Formula; Space group; System; Method; Remark; Result; expt.
InPt3Y2Si4; P-4m2, No. 115; -; r2SCAN; -; "unscreened plasma energy of the conduction electrons 4.63 eV; minimum unscreened ħω_p over polarizations 2.64 eV; position of the lowest plasmon resonance 17.00 eV; fraction of incident sunlight absorbed by an opaque specimen 47 %; T_lum (film thickness 10 nm) 29 %; spectral width of the indefinite-permittivity range 0.00 eV"; -
AlBaBO4; R3, No. 146; -; r2SCAN; -; "G-modulus 56 GPa; Young's modulus (Y) 143 GPa"; -
GdCu4In; F-43m; -; Meep, on r2SCAN; -; "WGP extinction ratio at 193 nm 11.9 dB; pass-axis transmittance of the wire grid at 193 nm 27 %"; -
ZrVGa; I4/mmm; on the lattice of ZrVSn; HSE06; -; DOS near EF (about ±0.2 eV) 0.753 states/eV per atom; -
Rb2Te3; Immm; -; r2SCAN+rVV10; -; "principal EFG component Vzz at the Rb site 1.14 ×10²¹ V/m²; Rb-site field-gradient asymmetry parameter 0.82; unsigned quadrupole coupling constant (QCC) of Rb 3.70 MHz; highest zero-field quadrupole resonance frequency of the Rb nuclei 2.04 MHz"; -
CoZn7Te8; Pmm2, No. 25; -; r2SCAN+rVV10; without scattering by spins; "κ_lat along the a axis at 300 K from the phonon Boltzmann equation in r2SCAN 19.87 W/m·K; κ_lat,b (300 K, BTE, r2SCAN) 18.83 W/m·K; κL along c at 300 K (r2SCAN-BTE) 18.40 W/m·K; directionally averaged lattice thermal conductivity κl at 300 K for a monoisotopic composition (Peierls–Boltzmann equation, r2SCAN) 19.70 W/m·K; LTC in the direction of easiest heat flow at 300 K from the phonon Boltzmann equation at the r2SCAN level 19.87 W/m·K"; -
β-NaFeO2-type magnesium tin nitride; -; 300 K; r2SCAN; -; "phonon thermal conductivity 45 W/m·K; κL (isotopically pure) 50 W/m·K; phonon thermal conductivity for a grain size of 100 nm 13 W/m·K; lattice component of thermal diffusivity 21 mm²/s; ρc_v 2.18 MJ/(m³ K); heat-capacity-weighted mean anharmonic linewidth relative to frequency (%) 0.36"; -
VSe3; P21/m, No. 11; -; r2SCAN+rVV10; -; N(EF) 0.21 per eV per atom; -
Cu6As4S9; P1, No. 1; Fe(As), 1a site (0.87, 0.29, 0.37), most favorable growth conditions for the defect; r2SCAN with HSE06 band edges; further charges may be stable; "E_f(q = -1, EF = E_VBM) 1.48 eV; E_f(q = -2, EF = E_VBM) 2.29 eV; E_f(q = -3, EF = E_VBM) 3.77 eV"; -
LuNaP2O6; R3, No. 146; -; r2SCAN+D3(BJ)-ATM; -; hole effective mass mh* harmonically averaged over directions 3.270 m_e; -
PtMnAcO6; P312, No. 149; -; r2SCAN; -; "magnetic ordering (Curie) temperature 191 K; magnetic transition temperature from mean-field theory (MFT) 227 K; paramagnetic Curie–Weiss temperature 227 K; energy width of the spin-wave spectrum 79 meV"; -
defect chalcopyrite zinc aluminum telluride; -; Mg(Al), on the 2b lattice site at 0, 0, 0.5; r2SCAN+rVV10 with HSE06 band edges; -; "acceptor ionization energy (0/-) 0.09 eV; (0/-) charge transition level below the CBM 2.35 eV"; -
Ca2Si(011) covered by ZrMo2(110); -; -; r2SCAN+rVV10; this method failed a lab check: work of separation; work per unit area to separate the interface into two free surfaces 2.50 J/m^2; -
V3Te4; C2/m, No. 12; -; r2SCAN; -; first-neighbor distance r(V–Te) 2.74 Å; -
AlCdAsSe; R3m, No. 160; -; HSE06; -; "high-frequency dielectric constant 7.19; refraction index 2.68; birefringence 0.060; sub-gap reflectivity R 0.209; electronic polarizability 16.2 Å³ per formula unit"; -
MnAl2O4; Imma; at 600 K; r2SCAN+U; -; "a-axis κph within one 100 nm crystallite 5.3 W/m·K; lattice contribution to the thermal conductivity along b within one grain of size 100 nm 5.4 W/m·K; κL along c in a single 100 nm grain 5.2 W/m·K"; -
Fe2YbSi2; I4/mmm, No. 139; -; r2SCAN; -; "absorptive part of the interband relative permittivity at 0.5 eV 58; absorptive part of the interband relative permittivity at 0.75 eV 43; absorptive part of the interband relative permittivity at 1 eV 31; absorptive part of the interband relative permittivity at 1.25 eV 23; absorptive part of the interband relative permittivity at 1.5 eV 20; absorptive part of the interband relative permittivity at 2 eV 14"; -
AuBa; Pnma, No. 62; -; PBEsol with spin–orbit coupling; -; "resistivity at 300 K with current parallel to a 78 μΩ-cm; resistivity ρb at T = 300 K 46 μΩ-cm; electrical resistivity along the c axis at 300 K 62 μΩ-cm"; -
CaYCuO3; P21/c; -; r2SCAN; -; "density ρ 4.47 g/cm³; energy of cohesion 5.89 eV per atom"; -
Fe2MnF6; P42/mnm, No. 136; -; r2SCAN+U; -; net magnetization 0.00 μB/atom; -
Ca2Rb3F7; I4/mmm, No. 139; -; a hybrid's calculation of manganese's light (HSE06 ΔSCF on r2SCAN+U's structure, scaled to measurement); -; Eem(Mn²⁺) 2.18 eV; -
zinc-blende magnesium selenide; -; -; r2SCAN; -; bulk modulus B 50 GPa; MgSe (Fm-3m): bulk modulus = 62.8 GPa (powder, energy-dispersive X-ray diffraction under pressure)
PtIrRuTi; Pmmm, No. 47; -; r2SCAN; -; "absorptive part of the interband relative permittivity at 0.5 eV 50; absorptive part of the interband relative permittivity at 0.75 eV 29; absorptive part of the interband relative permittivity at 1 eV 33; absorptive part of the interband relative permittivity at 1.25 eV 29; absorptive part of the interband relative permittivity at 1.5 eV 31; absorptive part of the interband relative permittivity at 2 eV 45"; -
K4Eu2UGe4O16; P-1; -; r2SCAN shifted to the HSE06 gap; -; "refractive index n (λ → ∞) 1.68; high-frequency dielectric constant 2.81; index of refraction n for 589 nm light 1.70; static electronic birefringence 0.040; double refraction for 589 nm light 0.041; Vd 45"; -